Simulation summary

## V3In in Pm-3n, at 6 GPa
r²SCAN results
lowest zone-center optical phonon frequency (negative if imaginary): 81.97 1/cm

## orthorhombic Nd₂CuO₄ in Cmce
r²SCAN results
V/N: 13 Å3/atom
observed: Nd2CuO4 (I4/mmm): volume = 13.57 Å³/atom (293 K, diffraction)

## Cm ScAl3N4(010) [wurtzite (11-20)] on Pnma NaMgF3(010)
r2SCAN+rVV10 results
work of separation W_sep: 1.89 J/m2
d_min (film–substrate): 1.89 Å
interface dipole potential: 0.49 eV

## Hf2TiAl3 in P63/mmc
r²SCAN results
width of the energy range where the principal components of Re ε differ in sign: 0.00 eV
mean interband ε″ (800–2500 nm): 40

## Zr3Pd4Sb4 in I-42m
r²SCAN results
DOS effective mass md* of the conduction band: 1.1 mₑ
effective conduction band density of states (300 K): 2.8e+19 per cm³
energy of the next conduction band above the lowest one: 0.00 eV
effective hole mass: 0.66 mₑ
hole DOS mass mdh: 2.6 mₑ
valence band effective density of states Nv at 300 K: 1.1e+20 per cm³

## (101) tetragonal SrCu₂GeSi surface in I4mm, outermost layer Cu, subsurface Ge and, on the other side, outermost layer Sr, subsurface Cu and Si
r²SCAN results
surface energy averaged over both terminations: 1.18 J/m2
mean direction-averaged surface stress (tensile positive): 0.9 N/m

## cubic La₃Sc₂Al₃O₁₂ in Ia3̄d
an estimate of Ce³⁺'s light (r2SCAN+U ΔSCF and a learned potential's force constants, scaled to measurement) results
predicted energy of the 5d–4f luminescence of Ce³⁺: 2.09 eV

## orthorhombic Y₁₁Mg₉Cu₄ in Cmmm
r²SCAN results
distance between the nearest yttrium and copper atoms: 2.84 Å
distance between the nearest magnesium and copper atoms: 3.09 Å
distance between the nearest yttrium and magnesium atoms: 3.22 Å

## monoclinic Li₄NiMoO₆ in C2
HSE06 results
maximum absolute local magnetic moment on Ni (atomic-sphere integration): 1.68 μB

## monoclinic CsBiP₂S₆ in P2₁
HSE06 results
calculated Eg^dir: 3.27 eV
calculated fundamental gap including spin–orbit effects: 2.45 eV
calculated smallest same-k valence-to-conduction gap with SOC: 2.51 eV

## monoclinic CaCuP₂O₇ in P2₁/c
RPBE results
m_spin(Cu): 0.65 μB

## Ca2YW2O8(AsO4) in I41/a, (116) surface, ending in O over O, O and O
r²SCAN results
calculated energy gap at the surface: 3.52 eV

## tetragonal La₂Ag₃In₄Al in P4̄m2
r²SCAN results
average Bader charge of La: 1.53 e
average Bader charge of Ag: -0.76 e
average Bader charge of In: -0.32 e
average Bader charge of Al: 0.50 e

## monoclinic IrPd₂Pt₃ in C2/m
r²SCAN results
⟨V_Bader⟩(Ir): 15.1 Å³
⟨V_Bader⟩(Pd): 13.9 Å³
⟨V_Bader⟩(Pt): 15.5 Å³

## monoclinic Na₂Zn(PO₄)(OH) in P2₁/c
r²SCAN results
average Bader charge of Na: 0.89 e
average Bader charge of Zn: 1.35 e
average Bader charge of H: 0.62 e
average Bader charge of P: 3.86 e
average Bader charge of O: -1.52 e

## (100) orthorhombic TiTaO₄ surface in Cmmm, outermost layer O, subsurface TiTaO₂
r²SCAN results
E_vac − EF: 4.4 eV